{"formula": "SrCaMg4Ga2Sn2", "sg": "Amm2", "xc": "DFT (PBEsol)", "theoretical band gap [eV]": 0.00}
{"formula": "CrPa(PO4)2", "sg": "C2/m", "xc": "hybrid DFT (HSE06)", "theoretical band gap [eV]": 3.15}
{"formula": "InLuGe2O7", "sg": "C2/m", "case": "cell parameters taken from InScGe2O7", "xc": "WC", "remark": "doubtful: a control may not isolate what it is meant to, or may not be quite as described", "theoretical band gap [eV]": 2.90}
{"formula": "6H-SiC", "sg": "P63mc", "xc": "DD-r²SCANH", "theoretical band gap [eV]": 3.27, "measured": "band gap = 3.0 eV (6H, indirect)"}
{"formula": "Sr-Pd-Ag-Zn compound Sr2Pd3AgZn4", "sg": "P-4m2", "xc": "DFT (r2SCAN)", "mean Bader charge (Sr) [e]": 1.42, "mean Bader charge (Pd) [e]": -0.92, "mean Bader charge (Ag) [e]": -0.44, "mean Bader charge (Zn) [e]": 0.09}
{"formula": "CaBi2O4 (calcium bismuth oxide)", "sg": "Imma", "case": "electron carriers", "xc": "r²SCAN + SOC", "Seebeck coefficient at 900 K (doping 1e+18 per cm³) [μV/K]": -708, "Seebeck coefficient at 900 K (doping 1e+19 per cm³) [μV/K]": -512, "Seebeck coefficient at 900 K (doping 1e+20 per cm³) [μV/K]": -316, "Seebeck coefficient at 900 K (doping 1e+21 per cm³) [μV/K]": -131}
{"formula": "HfO2", "sg": "Pca21", "case": "Ti on Hf's site next to a vacancy of Hf", "xc": "hybrid DFT (HSE06)", "remark": "Ti_Hf–v_Hf(-5) may not be converged; Ti_Hf–v_Hf can rearrange into a lower defect; v_Hf(-4) may not be converged; v_Hf can rearrange into a lower defect", "binding energy (positive if they attract) (Ti_Hf(-1) + v_Hf(-4) → Ti_Hf–v_Hf(-5)) [eV]": -0.40}
{"formula": "Ba6Mn5O16 (barium manganese oxide)", "sg": "Cmce", "case": "(010) facet, top layer BaO (out of BaMnO), then MnO, 2 O, BaO, Mn (out of BaMnO) and BaO", "xc": "r²SCAN+U", "tensile surface stress averaged over directions [N/m]": 1.2}
{"formula": "BiCuTeO6", "sg": "P2/c", "xc": "DFT (r2SCAN)", "distance to the next valence band of its spin [eV]": 0.00}
{"formula": "BaSi6ON8", "sg": "Imm2", "case": "C_O", "xc": "hybrid DFT (HSE06)", "transition level above valence band (+2/+1) [eV]": 1.19, "transition level below conduction band (+2/+1) [eV]": 4.44, "transition level above valence band (+1/0) [eV]": 2.27, "transition level below conduction band (+1/0) [eV]": 3.35, "transition level above valence band (0/-1) [eV]": 2.93, "transition level below conduction band (0/-1) [eV]": 2.70}
{"formula": "AuAg", "sg": "Pmma", "case": "(110) surface, 12.2 Å film", "xc": "DFT (r2SCAN)", "density of states within about 0.2 eV of the Fermi level [states/eV per atom]": 0.271}
{"formula": "Cu2GaAlTe4 (copper gallium aluminum telluride)", "sg": "I-4", "case": "F_Te", "xc": "hybrid DFT (HSE06)", "remark": "further charges may be stable", "transition level above valence band (+1/-1) [eV]": 0.69, "transition level below conduction band (+1/-1) [eV]": 0.90}
{"formula": "NaTl2AlF6 (sodium thallium aluminum fluoride)", "sg": "Fm-3m", "xc": "DFT (r2SCAN)", "lowest optical phonon at the zone centre (negative if imaginary) [cm⁻¹]": 55.61}
{"formula": "ScCoC2 (scandium cobalt carbide)", "sg": "P4/nmm", "case": "(100) facet, slab thickness = 8.3 Å", "xc": "HISS", "density of states within about 0.2 eV of the Fermi level [states/eV per atom]": 0.128}
{"formula": "AuS", "sg": "C2/m", "xc": "r²SCAN+rVV10", "elastic constant (C46) [GPa]": 2.9}
{"formula": "ThCr2Si2-type SrCo2Si2", "sg": "I4/mmm", "xc": "DFT (r2SCAN)", "compliances at 0 K (S11 + S12) [1/TPa]": 5.31, "compliances at 0 K (S13) [1/TPa]": -3.71, "compliances at 0 K (S33) [1/TPa]": 18.9}
{"formula": "ordered Si0.5Sn0.5", "sg": "P63mc", "xc": "GFN1-xTB (tight binding)", "remark": "without LO-TO splitting", "top optical phonon [cm⁻¹]": 361}
{"formula": "Ce(OH)2F", "sg": "P21/m", "xc": "r²SCAN+U", "energy above hull [meV/atom]": 0.0, "density [g/cm³]": 4.79}
{"formula": "YAgSeS", "sg": "P21", "xc": "DFT (r2SCAN)", "strongest infrared line [cm-1]": 210, "strongest infrared line's intensity [km/mol]": 265, "total infrared intensity [km/mol]": 1614, "highest polar longitudinal frequency [cm-1]": 312}
{"formula": "barium tungstate (001) (I41/a) on top of barium orthostannate (001) (I4/mmm)", "xc": "r²SCAN+rVV10 with HSE06 band edges", "valence offset (film less substrate) [eV]": -1.82, "conduction offset (film less substrate) [eV]": -0.03}
{"formula": "Sr-Mg-Au-In compound SrMg2Au2In2", "sg": "R-3m", "xc": "PET-MAD-S 1.6 (machine-learned potential)", "bulk modulus [GPa]": 49}
{"formula": "film of gallium nitride (111)A (F-43m) on calcium orthostannate (010) (Pbam)", "xc": "r²SCAN+rVV10", "work of separation [J/m²]": 2.49, "shortest distance across [Å]": 1.86, "interface dipole [eV]": 0.81}
{"formula": "InGaAl2N4 (indium gallium aluminum nitride)", "sg": "I-4", "xc": "hybrid DFT (HSE06)", "energy of formation [eV per atom]": -0.83}
{"formula": "AgAsOF4", "sg": "P21/c", "xc": "DFT (r2SCAN)", "gap slope with pressure [meV/GPa]": -22.4, "theoretical gap slope with log volume [eV]": 0.74, "theoretical least direct gap slope with log volume [eV]": 0.74, "hydrostatic bulk modulus [GPa]": 32.9}
{"formula": "Sr3CuRhO6 (strontium copper rhodium oxide)", "sg": "C2/c", "xc": "DFT (r2SCAN)", "bulk over shear modulus": 1.92, "longitudinal sound speed [km/s]": 5.64, "transverse sound speed [km/s]": 3.12, "mean sound speed [km/s]": 3.48, "Debye temperature [K]": 434, "minimum lattice thermal conductivity [W/(m K)]": 1.2}
{"formula": "ZnSe (zinc selenide)", "xc": "DFT (r2SCAN)", "highest mode slope [cm-1/GPa]": 5.5, "highest mode Gruneisen parameter": 1.75, "least Gruneisen parameter of modes from 50 cm-1": 1.75, "bulk modulus [GPa]": 65, "measured": "bulk modulus = 62.4 GPa"}
{"formula": "Rb3CuSe2 (rubidium copper selenide)", "sg": "R-3c", "case": "(11-20) facet", "xc": "r²SCAN+rVV10", "surface energy [J/m²]": 0.27}
{"formula": "Ta2Ag2C (tantalum silver carbide)", "sg": "R-3m", "xc": "DFT (LDA)", "remark": "doubtful: it includes the strain energy of another functional's geometry", "energy of formation [eV per atom]": -0.18}
{"formula": "Er3Si5/zinc telluride (110) interface", "xc": "DFT (r2SCAN)", "interface energy [J/m²]": -0.34}
{"formula": "Hf5ZrC4", "sg": "C2/m", "case": "(001) surface", "xc": "DFT (r2SCAN)", "surface energy [J/m²]": 2.22}
{"formula": "hexagonal-diamond Ge", "sg": "P63/mmc", "xc": "rSCAN", "volume [Å³ per atom]": 22.9, "measured": "Ge (Fd-3m): volume = 22.64 Å³/atom (298 K, diffraction)"}
{"formula": "LiRbNa2Se2 (lithium rubidium sodium selenide)", "sg": "P4mm", "xc": "DFT (LDA)", "theoretical band gap [eV]": 1.56}